r²SCAN predicts that Ni2Co2Fe (#107) has an elastic constant C13 of 170.1 GPa, an elastic constant C33 of 274.4 GPa, an elastic constant C44 of 113.8 GPa, a maximum site-projected spin moment of 2.921 μB, a Poisson's ratio νH in the Hill approximation of 0.327 and a polycrystalline longitudinal sound velocity of 5.958 km/s.
HSE06 predicts that Zn4Cd2S3Se3 (#156) has a softest optical mode frequency at q = 0 (negative if unstable) of 29.02 cm^-1.
r²SCAN predicts that zircon-type ScVO4 (I41/amd) (+2% biaxial strain in the (001) plane) has a V/N of 12.1 Å^3/atom. Experimentally, unstrained ScVO4 (I41/amd) has a volume of 11.79 Å³/atom (296 K, diffraction).
OFR2 gives ZnRh2Mg2 (#127) a D(E) averaged from about 0.4 eV below to about 0.4 eV above EF of 0.551 states/eV per atom.
r²SCAN gives green phase CuHo2BaO5 (T/K = 600) a cubic anharmonicity of the forces at classical thermal amplitudes as a percentage of the harmonic term of 21, a percentage contribution of four-phonon processes to the scattering of heat-carrying phonons of 10 and a percentage of lattice thermal conductivity from wave-like tunnelling of 25.
r²SCAN gives Ga4Ru2NiY (#166) an Y 4d orbital occupancy per atom of 2.1, an yttrium 4d band centre (filled states only, Fermi level at zero) of -2.13 eV, a Ni 3d orbital occupancy per atom of 8.9, a nickel 3d band centre (filled states only, Fermi level at zero) of -2.15 eV, a Ru 4d orbital occupancy per atom of 7.5 and a ruthenium 4d band centre (filled states only, Fermi level at zero) of -2.20 eV.
r2SCAN+D3(BJ)-ATM gives SnZn5Ca5Li (#44) (remark: doubtful: it includes the strain energy of another functional's geometry) an E_form of -0.29 eV atom⁻¹.
r²SCAN predicts that CsLiSO3·2H2O (#8) has a hole mass 2° off the c-axis of 1.8 m_e, a mh* (2° from a*) of 26 m_e and a mh* along b of 44 m_e.